{"formula": "copper gallium aluminum telluride Cu₂GaAlTe₄", "sg": "I4̄", "xc": "HSE06", "calculated minimum direct band gap [eV]": 1.68, "calculated band-gap energy (incl. SOC) [eV]": 1.42, "calculated density [g cm⁻³]": 5.51, "decomposition energy (negative if stable) [meV/atom]": 0, "expt.": "Cu2GaAlTe4 (alloy, I-42d): band gap = 1.42 eV (nanostructure)"}
{"formula": "Na2LiMoCl6", "sg": "R3", "xc": "HSE06", "calculated minimum direct band gap [eV]": 3.81}
{"formula": "calcium selenogallate", "sg": "Fddd", "xc": "HSE06", "calculated minimum direct band gap [eV]": 3.06, "calculated band-gap energy (incl. SOC) [eV]": 2.94, "calculated density [g cm⁻³]": 4.59, "decomposition energy (negative if stable) [meV/atom]": -9, "expt.": "density = 4.68 g/cm³ (BaIn2Se4 type, directly measured density)"}
{"formula": "orthorhombic yttrium indate", "xc": "r2SCAN", "calculated minimum direct band gap [eV]": 3.43}
{"formula": "silver tin telluride Ag₈SnTe₆", "sg": "Pmn2₁", "xc": "r2SCAN+rVV10", "calculated minimum direct band gap [eV]": 0.44, "calculated band-gap energy (incl. SOC) [eV]": 0.37}
{"formula": "magnesium palladium platinum oxide MgPdPt₂O₆", "sg": "Cmmm", "xc": "HSE06", "calculated minimum direct band gap [eV]": 2.17, "calculated band-gap energy (incl. SOC) [eV]": 2.18, "calculated min. direct gap (incl. SOC) [eV]": 2.18}
{"formula": "lithium platinum oxide Li₇PtO₆", "sg": "R3", "xc": "HSE06", "calculated minimum direct band gap [eV]": 0.63}
{"formula": "copper(I) tetrathiophosphate", "sg": "Pmn2₁", "xc": "HSE06", "calculated minimum direct band gap [eV]": 2.36}
{"formula": "BaCeCuSe₂S", "sg": "Cmcm", "xc": "HSE06", "calculated minimum direct band gap [eV]": 2.31}
{"formula": "Rb₃PuO₄(OH)₂·H₂O", "sg": "P2₁/c", "xc": "HSE06", "calculated minimum direct band gap [eV]": 3.86}
{"formula": "Zn(VO)2(PO4)2", "sg": "Fdd2", "xc": "r2SCAN+U", "calculated minimum direct band gap [eV]": 1.59}
{"formula": "GdHI2", "sg": "P63/mmc", "xc": "HSE06", "calculated minimum direct band gap [eV]": 3.84, "calculated band-gap energy (incl. SOC) [eV]": 3.41}
{"formula": "Sr₄Ag₂HgCd₃V₆O₂₄", "sg": "C2/c", "xc": "HSE06", "calculated minimum direct band gap [eV]": 3.68}
{"formula": "C8H5F", "sg": "P21", "xc": "HSE06", "calculated minimum direct band gap [eV]": 4.60, "calculated band-gap energy (incl. SOC) [eV]": 4.42}
{"formula": "AgScP₂O₇", "sg": "P2₁/c", "xc": "r2SCAN", "calculated minimum direct band gap [eV]": 3.91}
{"formula": "strontium ruthenium oxide Sr₆Ru₃O₁₄", "sg": "P3", "xc": "HSE06", "calculated minimum direct band gap [eV]": 1.21}